Tables give the ionization energy of H as 1312 kJ/mol.

The ionization energy of the He atom is 2372 kJ/mol.

Tables give the ionization energy of Li as 520 kJ/mol.

Be has an ionization energy of 900 kJ/mol.

The element B has an ionization energy of 801 kJ/mol.

In the gas phase, C has an ionization energy of 1086 kJ/mol as a free atom.